Calculated properties

## CuMnSnS4 (Imma)
DFT (r2SCAN) results
heat capacity Cv at 50 K: 39.2 J/(mol K)
heat capacity Cv at 100 K: 93.8 J/(mol K)
heat capacity Cv at 200 K: 144.2 J/(mol K)
heat capacity Cv at 298 K: 159.6 J/(mol K)
heat capacity Cv at 600 K: 170.8 J/(mol K)
heat capacity Cv at 1000 K: 172.9 J/(mol K)

## sulfospurrite (calcium sulfosilicate) (Ca5Si2O8(SO4))
DFT (r2SCAN) results
heat capacity Cv at 50 K: 52 J/(mol K)
heat capacity Cv at 100 K: 150 J/(mol K)
heat capacity Cv at 200 K: 278 J/(mol K)
heat capacity Cv at 298 K: 350 J/(mol K)
heat capacity Cv at 600 K: 444 J/(mol K)
heat capacity Cv at 1000 K: 476 J/(mol K)

## potassium tetrachlorogallate (KGaCl4) (Pnna, #52)
r2SCAN+rVV10 results
heat capacity Cv at 50 K: 61.2 J/(mol K)
heat capacity Cv at 100 K: 100.2 J/(mol K)
heat capacity Cv at 200 K: 129.6 J/(mol K)
heat capacity Cv at 298 K: 139.2 J/(mol K)
heat capacity Cv at 600 K: 147.0 J/(mol K)
heat capacity Cv at 1000 K: 148.8 J/(mol K)

## Ag2 Fe1 S4 Si1 (Pc, #7)
DFT (r2SCAN) results
heat capacity Cv at 50 K: 60.8 J/(mol K)
heat capacity Cv at 100 K: 107.2 J/(mol K)
heat capacity Cv at 200 K: 157.6 J/(mol K)
heat capacity Cv at 298 K: 177.6 J/(mol K)
heat capacity Cv at 600 K: 193.6 J/(mol K)
heat capacity Cv at 1000 K: 197.6 J/(mol K)

## β-NaFeO2-type magnesium silicon nitride (MgSiN2)
DFT (r2SCAN) results
heat capacity Cv at 50 K: 2.4 J/(mol K)
heat capacity Cv at 100 K: 13.6 J/(mol K)
heat capacity Cv at 200 K: 40.4 J/(mol K)
heat capacity Cv at 298 K: 60.0 J/(mol K)
heat capacity Cv at 600 K: 85.6 J/(mol K)
heat capacity Cv at 1000 K: 94.4 J/(mol K)
lab value: heat capacity = 61.72 J/(mol K) (polycrystal, 300 K, adiabatic calorimetry)

## K1 Li1 O1 (Cmce, #64)
DFT (r2SCAN) results
heat capacity Cv at 50 K: 14.7 J/(mol K)
heat capacity Cv at 100 K: 31.2 J/(mol K)
heat capacity Cv at 200 K: 50.7 J/(mol K)
heat capacity Cv at 298 K: 60.6 J/(mol K)
heat capacity Cv at 600 K: 70.5 J/(mol K)
heat capacity Cv at 1000 K: 73.2 J/(mol K)

## Cu2CoO3 (Pmmn)
r2SCAN+U results
heat capacity Cv at 50 K: 19.2 J/(mol K)
heat capacity Cv at 100 K: 54.0 J/(mol K)
heat capacity Cv at 200 K: 100.2 J/(mol K)
heat capacity Cv at 298 K: 122.4 J/(mol K)
heat capacity Cv at 600 K: 141.6 J/(mol K)
heat capacity Cv at 1000 K: 146.4 J/(mol K)

## Ag2 Al2 S3 Se1 (C2, #5)
DFT (r2SCAN) results
heat capacity Cv at 50 K: 60.8 J/(mol K)
heat capacity Cv at 100 K: 108.0 J/(mol K)
heat capacity Cv at 200 K: 157.6 J/(mol K)
heat capacity Cv at 298 K: 177.6 J/(mol K)
heat capacity Cv at 600 K: 193.6 J/(mol K)
heat capacity Cv at 1000 K: 197.6 J/(mol K)

## Ba2 Ge2 Mg1 O7 (P4̄2₁m, #113)
DFT (r2SCAN) results
heat capacity Cv at 50 K: 53 J/(mol K)
heat capacity Cv at 100 K: 115 J/(mol K)
heat capacity Cv at 200 K: 190 J/(mol K)
heat capacity Cv at 298 K: 230 J/(mol K)
heat capacity Cv at 600 K: 276 J/(mol K)
heat capacity Cv at 1000 K: 290 J/(mol K)

## Au2 Ba1 S4 Si1 (I222, #23)
r2SCAN+rVV10 results
heat capacity Cv at 50 K: 72.0 J/(mol K)
heat capacity Cv at 100 K: 114.4 J/(mol K)
heat capacity Cv at 200 K: 160.0 J/(mol K)
heat capacity Cv at 298 K: 178.4 J/(mol K)
heat capacity Cv at 600 K: 193.6 J/(mol K)
heat capacity Cv at 1000 K: 197.6 J/(mol K)

## Ba1 Ca1 Fe1 N2 (C2/m, #12)
DFT (r2SCAN) results
heat capacity Cv at 50 K: 25.0 J/(mol K)
heat capacity Cv at 100 K: 56.0 J/(mol K)
heat capacity Cv at 200 K: 90.5 J/(mol K)
heat capacity Cv at 298 K: 105.0 J/(mol K)
heat capacity Cv at 600 K: 119.0 J/(mol K)
heat capacity Cv at 1000 K: 122.5 J/(mol K)

## Bi1 Br1 Cd1 S2 (C2/m, #12)
DFT (r2SCAN) results
heat capacity Cv at 50 K: 53.5 J/(mol K)
heat capacity Cv at 100 K: 88.0 J/(mol K)
heat capacity Cv at 200 K: 112.0 J/(mol K)
heat capacity Cv at 298 K: 118.5 J/(mol K)
heat capacity Cv at 600 K: 123.0 J/(mol K)
heat capacity Cv at 1000 K: 124.0 J/(mol K)

## Ca2 Nb1 O6 Ti1 (P2₁/m, #11)
r2SCAN+U results
heat capacity Cv at 50 K: 21 J/(mol K)
heat capacity Cv at 100 K: 76 J/(mol K)
heat capacity Cv at 200 K: 157 J/(mol K)
heat capacity Cv at 298 K: 197 J/(mol K)
heat capacity Cv at 600 K: 234 J/(mol K)
heat capacity Cv at 1000 K: 243 J/(mol K)

## BaCo2(PO4)2 (R-3)
r2SCAN+U results
heat capacity Cv at 50 K: 38 J/(mol K)
heat capacity Cv at 100 K: 96 J/(mol K)
heat capacity Cv at 200 K: 177 J/(mol K)
heat capacity Cv at 298 K: 222 J/(mol K)
heat capacity Cv at 600 K: 286 J/(mol K)
heat capacity Cv at 1000 K: 308 J/(mol K)

## Al1 O4 Si1 Tl1 (Pnma, #62)
DFT (r2SCAN) results
heat capacity Cv at 50 K: 36.4 J/(mol K)
heat capacity Cv at 100 K: 60.2 J/(mol K)
heat capacity Cv at 200 K: 96.6 J/(mol K)
heat capacity Cv at 298 K: 119.7 J/(mol K)
heat capacity Cv at 600 K: 153.3 J/(mol K)
heat capacity Cv at 1000 K: 165.9 J/(mol K)

## Ru4Al3B2 (P4/mmm)
DFT (r2SCAN) results
heat capacity Cv at 50 K: 20.7 J/(mol K)
heat capacity Cv at 100 K: 76.5 J/(mol K)
heat capacity Cv at 200 K: 152.1 J/(mol K)
heat capacity Cv at 298 K: 184.5 J/(mol K)
heat capacity Cv at 600 K: 213.3 J/(mol K)
heat capacity Cv at 1000 K: 220.5 J/(mol K)